Computed values

When LaInAlGe2 in P3m1 is calculated with HSE06 (remark: without LO-TO splitting), the maximum zone-center phonon frequency (no LO-TO splitting) is 232 cm-1.

We ran r2SCAN+U on Ba3VO5 in P4/ncc (remark: has imaginary modes; without LO-TO splitting) and found that its maximum zone-center phonon frequency (no LO-TO splitting) is 813 cm-1.

We ran r2SCAN on MgGeO3 in R32 (on the lattice of MgSiO3) (remark: without LO-TO splitting) and found that its maximum zone-center phonon frequency (no LO-TO splitting) is 808 cm-1. Experimentally, unstrained MgGeO3 (R-3) has a highest zone-centre phonon of 719 cm⁻¹ (powder, 293 K, Raman spectroscopy).

We ran r2SCAN+D3(BJ)-ATM on Na2YBiO4 in P2/m (remark: without LO-TO splitting) and found that its maximum zone-center phonon frequency (no LO-TO splitting) is 485 cm-1.